Calculated properties

tetragonal ScTiCo₂ (space group P4/mmm, No. 123) / DFT-r2SCAN / net magnetization: 0.22 T / spin polarization of the density of states at the Fermi level: 64 %
hexagonal LiO (space group P63/mmc) / r2SCAN+D3(BJ)-ATM / calculated bandgap: 2.86 eV [observed: optical gap = 3.0 eV (powder, 295 K, UV/Vis diffuse reflectance)]
monoclinic ZnWO₄, temperature: 300 / Boltzmann equation in the hybrid HSE06 / average κ_L at 300 K (HSE06, BTE): 3.63 W/m·K / lattice thermal conductivity along the least conductive direction at 300 K (BTE, HSE06): 1.99 W/m·K / anisotropy factor κ_lat(max)/κ_lat(min) at T = 300 K from the BTE with the HSE06 hybrid functional: 2.74 / average phonon broadening relative to mode frequency at 300 K from the BTE with the HSE06 hybrid functional: 2.88 % / wave-like tunneling fraction of κ_L at 300 K from the Boltzmann transport equation with HSE06: 10.18 % [observed: thermal conductivity = 4.54 W/(m K) (along c, 300 K, steady-state longitudinal heat flow)]
tetragonal Sr₄Au₂O (space group I4/mmm, No. 139) / DFT-r2SCAN / average net Bader charge per Sr atom: 1.35 e / average net Bader charge per Au atom: -1.92 e / average net Bader charge per O atom: -1.56 e